In the lab, GeMg2O4 (spinel, Fd-3m) shows an optical gap of 5.1 eV (film, spectroscopic ellipsometry). HSE06 gives an orthorhombic GeMg2O4(001) slab (#70) (10.8 Å thick) a calculated band gap of 4.6 eV.

HSE06 predicts that tetragonal BaBr4Cs2 (#122) has a calculated band gap of 5.4 eV.

DD-r2SCANH+SOC predicts that rhombohedral Ge2Mg3O8Zn (#166) has a calculated band gap of 6.1 eV.

AM05 gives BaSrS2O6 (R-3) (on the lattice of BaSrSe2O6) a calculated band gap of 4.3 eV.

HSE06 predicts that Hf2RuNi (P4/mmm) (on the lattice of Hf2RuRh) has a calculated band gap of 0.0 eV.

OFR2 gives orthorhombic Ge2Pd9Pt2Te4 (#42) a calculated band gap of 0.0 eV.

As measured, Ga0.25Al0.75N (alloy, P63mc) has a band gap of 5.2 eV (film, doped, 295 K, photoluminescence). DD-r2SCANH predicts that rhombohedral ordered Ga0.25Al0.75N (#160) has a calculated band gap of 5.0 eV.

HSE06 predicts that KAl3(SO4)2(OH)6 (R-3m) has a calculated band gap of 7.8 eV.

HSE06 predicts that tetragonal ordered MgS0.8Te0.2 (#119) ((001) plane strained biaxially by +2%) has a calculated band gap of 2.7 eV.

HSE06 predicts that monoclinic AlCaO6TiY (#7) has a calculated band gap of 5.0 eV.

HSE06 gives triclinic BrCl6RbRu (#1) a calculated band gap of 1.7 eV.

HISS gives monoclinic Au3Fe3Mn2Pt4 (#10) a calculated band gap of 0.0 eV.

DD-r2SCANH with spin-orbit coupling gives MgAl2GeN4 (I-42m) a calculated band gap of 5.6 eV.

HSE06 gives monoclinic CoMn5Se12 (#12) a calculated band gap of 0.0 eV.

HSE06 gives Cs2BaPbSb2 (Pmc21) a calculated band gap of 0.7 eV.

G0W0 with spin-orbit coupling predicts that monoclinic CsGe (#15) has a calculated band gap of 2.4 eV.